CCeMo2Si2 (space group P4/mmm) / r2SCAN meta-GGA / energy above the convex hull: 0.0 meV/atom / cohesive energy: 5.90 eV atom⁻¹ / total density of states (TDOS) at EF: 0.48 per eV per atom / unrenormalised electronic heat capacity coefficient: 6.72 mJ/(mol K²) / density: 6.97 g/cm3; vs experimental value: Sommerfeld coefficient = 23.4 mJ/(mol K²) (below 12 K, by heat capacity, on a polycrystal)
As4La2Pt3Ru (space group P-4m2) / r2SCAN meta-GGA / energy above the convex hull: 101 meV/atom / cohesive energy: 5.23 eV atom⁻¹ / total density of states (TDOS) at EF: 0.27 per eV per atom / unrenormalised electronic heat capacity coefficient: 6.3 mJ/(mol K²) / density: 10.8 g/cm3 / ΔHf (incl. SOC): -0.946 eV atom⁻¹
Al4CuMg (space group Cmcm) / r2SCAN meta-GGA / energy above the convex hull: 49 meV/atom / cohesive energy: 3.41 eV atom⁻¹ / total density of states (TDOS) at EF: 0.31 per eV per atom / unrenormalised electronic heat capacity coefficient: 4.38 mJ/(mol K²) / density: 3.24 g/cm3
Cu2F8PbTl (space group I-4) / r2SCAN meta-GGA / energy above the convex hull: 119 meV/atom / cohesive energy: 3.60 eV atom⁻¹ / total density of states (TDOS) at EF: 0.24 per eV per atom / unrenormalised electronic heat capacity coefficient: 6.7 mJ/(mol K²) / density: 6.82 g/cm3 / ΔHf (incl. SOC): -1.911 eV atom⁻¹
MnNa4Pu3Se8 (space group R-3m) / r2SCAN+rVV10 / energy above the convex hull: 5 meV/atom / cohesive energy: 4.12 eV atom⁻¹ / total density of states (TDOS) at EF: 0.55 per eV per atom / unrenormalised electronic heat capacity coefficient: 20.6 mJ/(mol K²) / density: 6.24 g/cm3 / ΔHf (incl. SOC): -1.562 eV atom⁻¹
AgRhSr2 (space group P2_1/m) / r2SCAN meta-GGA / energy above the convex hull: 28 meV/atom / cohesive energy: 3.21 eV atom⁻¹ / total density of states (TDOS) at EF: 0.32 per eV per atom / unrenormalised electronic heat capacity coefficient: 3.00 mJ/(mol K²) / density: 5.72 g/cm3
FeCo4Ga (space group C2/m) / r2SCAN meta-GGA / energy above the convex hull: 55 meV/atom / cohesive energy: 4.52 eV atom⁻¹ / total density of states (TDOS) at EF: 0.68 per eV per atom / unrenormalised electronic heat capacity coefficient: 9.66 mJ/(mol K²) / density: 8.71 g/cm3
CuPt5Zn6 (space group P2/m) / r2SCAN meta-GGA / energy above the convex hull: 0.0 meV/atom / cohesive energy: 3.98 eV atom⁻¹ / total density of states (TDOS) at EF: 0.20 per eV per atom / unrenormalised electronic heat capacity coefficient: 5.8 mJ/(mol K²) / density: 14.19 g/cm3 / ΔHf (incl. SOC): -0.527 eV atom⁻¹
Hf3NiSi3 (space group C2/m) / r2SCAN meta-GGA / energy above the convex hull: 0.0 meV/atom / cohesive energy: 6.28 eV atom⁻¹ / total density of states (TDOS) at EF: 0.37 per eV per atom / unrenormalised electronic heat capacity coefficient: 6.09 mJ/(mol K²) / density: 10.13 g/cm3 / ΔHf (incl. SOC): -0.890 eV atom⁻¹
Co3Ir3Nb2 (space group Amm2) / r2SCAN meta-GGA / energy above the convex hull: 33 meV/atom / cohesive energy: 6.41 eV atom⁻¹ / total density of states (TDOS) at EF: 0.58 per eV per atom / unrenormalised electronic heat capacity coefficient: 10.88 mJ/(mol K²) / density: 14.18 g/cm3 / ΔHf (incl. SOC): -0.361 eV atom⁻¹
FeMnTa2 (space group Fm-3m) / r2SCAN meta-GGA / energy above the convex hull: 44 meV/atom / cohesive energy: 6.02 eV atom⁻¹ / total density of states (TDOS) at EF: 0.47 per eV per atom / unrenormalised electronic heat capacity coefficient: 4.48 mJ/(mol K²) / density: 13.8 g/cm3 / ΔHf (incl. SOC): -0.081 eV atom⁻¹
GaSeZr (space group P4/nmm) / r2SCAN meta-GGA / energy above the convex hull: 33 meV/atom / cohesive energy: 4.77 eV atom⁻¹ / total density of states (TDOS) at EF: 0.49 per eV per atom / unrenormalised electronic heat capacity coefficient: 3.42 mJ/(mol K²) / density: 6.85 g/cm3
MnNb2V3 (space group R-3m) / r2SCAN meta-GGA / energy above the convex hull: 0.0 meV/atom / cohesive energy: 5.12 eV atom⁻¹ / total density of states (TDOS) at EF: 0.43 per eV per atom / unrenormalised electronic heat capacity coefficient: 6.06 mJ/(mol K²) / density: 7.45 g/cm3
Ga3RuSc4 (space group P4/mmm) / r2SCAN meta-GGA / energy above the convex hull: 11 meV/atom / cohesive energy: 4.55 eV atom⁻¹ / total density of states (TDOS) at EF: 0.35 per eV per atom / unrenormalised electronic heat capacity coefficient: 6.64 mJ/(mol K²) / density: 5.62 g/cm3
Al3Sc2Si2 (space group C2/m) / r2SCAN meta-GGA / energy above the convex hull: 0.0 meV/atom / cohesive energy: 4.56 eV atom⁻¹ / total density of states (TDOS) at EF: 0.28 per eV per atom / unrenormalised electronic heat capacity coefficient: 4.69 mJ/(mol K²) / density: 3.18 g/cm3
Ba2Pd3PtSn4 (space group P-4m2) / r2SCAN meta-GGA / energy above the convex hull: 20 meV/atom / cohesive energy: 4.28 eV atom⁻¹ / total density of states (TDOS) at EF: 0.52 per eV per atom / unrenormalised electronic heat capacity coefficient: 12.3 mJ/(mol K²) / density: 8.57 g/cm3 / ΔHf (incl. SOC): -0.759 eV atom⁻¹
Y2CoNi3 (space group R-3m) / r2SCAN meta-GGA / energy above the convex hull: 61 meV/atom / cohesive energy: 4.75 eV atom⁻¹ / total density of states (TDOS) at EF: 0.53 per eV per atom / unrenormalised electronic heat capacity coefficient: 7.50 mJ/(mol K²) / density: 7.51 g/cm3
GePt (space group C2/m) / r2SCAN meta-GGA / energy above the convex hull: 100 meV/atom / cohesive energy: 5.15 eV atom⁻¹ / total density of states (TDOS) at EF: 0.27 per eV per atom / unrenormalised electronic heat capacity coefficient: 1.28 mJ/(mol K²) / density: 13.08 g/cm3 / ΔHf (incl. SOC): -0.338 eV atom⁻¹; vs experimental value: GePt (Pnma): Sommerfeld coefficient = 1.39 mJ/(mol K²) (below 6 K, from the heat capacity, on a polycrystal), formation enthalpy = -91 kJ/mol, or -0.47 eV per atom (by direct synthesis calorimetry)
Sr4GaAs4 (space group P42/nmc) / r2SCAN+rVV10 / energy above the convex hull: 56 meV/atom / cohesive energy: 3.75 eV atom⁻¹ / total density of states (TDOS) at EF: 0.52 per eV per atom / unrenormalised electronic heat capacity coefficient: 11.16 mJ/(mol K²) / density: 4.59 g/cm3
AgGa2Zr2 (space group C2/m) / r2SCAN meta-GGA / energy above the convex hull: 96 meV/atom / cohesive energy: 4.47 eV atom⁻¹ / total density of states (TDOS) at EF: 0.42 per eV per atom / unrenormalised electronic heat capacity coefficient: 5.00 mJ/(mol K²) / density: 7.61 g/cm3
Co7Hf3Ni2 (space group R-3m) / r2SCAN meta-GGA / energy above the convex hull: 49 meV/atom / cohesive energy: 5.37 eV atom⁻¹ / total density of states (TDOS) at EF: 0.55 per eV per atom / unrenormalised electronic heat capacity coefficient: 15.5 mJ/(mol K²) / density: 11.29 g/cm3 / ΔHf (incl. SOC): -0.252 eV atom⁻¹
PPd2Pt2 (space group Ccc2) / r2SCAN meta-GGA / energy above the convex hull: 25 meV/atom / cohesive energy: 4.94 eV atom⁻¹ / total density of states (TDOS) at EF: 0.55 per eV per atom / unrenormalised electronic heat capacity coefficient: 6.45 mJ/(mol K²) / density: 14.22 g/cm3 / ΔHf (incl. SOC): -0.334 eV atom⁻¹
Ag2La3Zn2 (space group Immm) / r2SCAN meta-GGA / energy above the convex hull: 23 meV/atom / cohesive energy: 3.23 eV atom⁻¹ / total density of states (TDOS) at EF: 0.75 per eV per atom / unrenormalised electronic heat capacity coefficient: 12.39 mJ/(mol K²) / density: 6.99 g/cm3
Y5Pd2In4 (space group Pbam) / r2SCAN meta-GGA / energy above the convex hull: 0.0 meV/atom / cohesive energy: 4.29 eV atom⁻¹ / total density of states (TDOS) at EF: 0.59 per eV per atom / unrenormalised electronic heat capacity coefficient: 15.3 mJ/(mol K²) / density: 6.91 g/cm3
Sc4Zn5Zr (space group P4/mmm) / r2SCAN meta-GGA / energy above the convex hull: 5 meV/atom / cohesive energy: 3.30 eV atom⁻¹ / total density of states (TDOS) at EF: 0.68 per eV per atom / unrenormalised electronic heat capacity coefficient: 15.9 mJ/(mol K²) / density: 5.38 g/cm3
Np3O12Rb2Sc (space group R-3m) / r2SCAN meta-GGA / energy above the convex hull: 53 meV/atom / cohesive energy: 5.84 eV atom⁻¹ / total density of states (TDOS) at EF: 0.58 per eV per atom / unrenormalised electronic heat capacity coefficient: 24.5 mJ/(mol K²) / density: 5.81 g/cm3 / ΔHf (incl. SOC): -2.969 eV atom⁻¹
Ga8MgPd2 (space group C2/m) / r2SCAN meta-GGA / energy above the convex hull: 122 meV/atom / cohesive energy: 3.14 eV atom⁻¹ / total density of states (TDOS) at EF: 0.33 per eV per atom / unrenormalised electronic heat capacity coefficient: 8.7 mJ/(mol K²) / density: 6.59 g/cm3
Mg9Sn5 (space group R-3) / r2SCAN meta-GGA / energy above the convex hull: 42 meV/atom / cohesive energy: 2.47 eV atom⁻¹ / total density of states (TDOS) at EF: 0.005 per eV per atom / unrenormalised electronic heat capacity coefficient: 0.15 mJ/(mol K²) / density: 4.01 g/cm3 / ΔHf (incl. SOC): -0.210 eV atom⁻¹
AuLaY (space group P4/nmm) / r2SCAN meta-GGA / energy above the convex hull: 22 meV/atom / cohesive energy: 4.47 eV atom⁻¹ / total density of states (TDOS) at EF: 0.91 per eV per atom / unrenormalised electronic heat capacity coefficient: 6.48 mJ/(mol K²) / density: 7.90 g/cm3 / ΔHf (incl. SOC): -0.684 eV atom⁻¹
FeNb3Zr2 (space group R-3m) / r2SCAN meta-GGA / energy above the convex hull: 40 meV/atom / cohesive energy: 5.90 eV atom⁻¹ / total density of states (TDOS) at EF: 0.76 per eV per atom / unrenormalised electronic heat capacity coefficient: 10.74 mJ/(mol K²) / density: 7.59 g/cm3
Ba3Ge3In8 (space group Immm) / r2SCAN meta-GGA / energy above the convex hull: 128 meV/atom / cohesive energy: 3.01 eV atom⁻¹ / total density of states (TDOS) at EF: 0.42 per eV per atom / unrenormalised electronic heat capacity coefficient: 13.7 mJ/(mol K²) / density: 6.45 g/cm3
H6Ni2Pa (space group P6/mmm) / r2SCAN meta-GGA / energy above the convex hull: 0.0 meV/atom / cohesive energy: 3.60 eV atom⁻¹ / total density of states (TDOS) at EF: 0.22 per eV per atom / unrenormalised electronic heat capacity coefficient: 4.59 mJ/(mol K²) / density: 8.66 g/cm3 / ΔHf (incl. SOC): -0.299 eV atom⁻¹